| Formula | Space group | Theory | Result | observed |
|---|---|---|---|---|
| titanite-type CaAlSiO4F | - | r²SCAN | lattice vibrational entropy at 50 K 4.0 J/(mol K); lattice vibrational entropy at 100 K 20.0 J/(mol K); lattice vibrational entropy at 200 K 67.2 J/(mol K); lattice vibrational entropy at 298 K 114.4 J/(mol K); lattice vibrational entropy at 600 K 224.8 J/(mol K); lattice vibrational entropy at 1000 K 319.2 J/(mol K) | standard entropy 115.4 J/(mol K) (298.15 K, relaxation calorimetry and DSC) |
| CsTl2MnCl5 | I4/mcm | r2SCAN+U+rVV10 | lattice vibrational entropy at 50 K 101.7 J/(mol K); lattice vibrational entropy at 100 K 209.7 J/(mol K); lattice vibrational entropy at 200 K 345.6 J/(mol K); lattice vibrational entropy at 298 K 431.1 J/(mol K); lattice vibrational entropy at 600 K 585.0 J/(mol K); lattice vibrational entropy at 1000 K 699.3 J/(mol K) | - |
| ScNi4B4 | P42/nmc | r²SCAN | hull distance 48 meV atom⁻¹; E_coh 5.71 eV atom⁻¹; DOS(E_F) 0.59 per eV per atom; bare linear specific-heat coefficient γ_b 12.51 mJ/(mol K²); calculated density 6.38 g/cm^3 | - |
| Sr2PtTiO6 | P21/c | r²SCAN | lattice vibrational entropy at 50 K 14 J/(mol K); lattice vibrational entropy at 100 K 56 J/(mol K); lattice vibrational entropy at 200 K 145 J/(mol K); lattice vibrational entropy at 298 K 218 J/(mol K); lattice vibrational entropy at 600 K 371 J/(mol K); lattice vibrational entropy at 1000 K 493 J/(mol K) | - |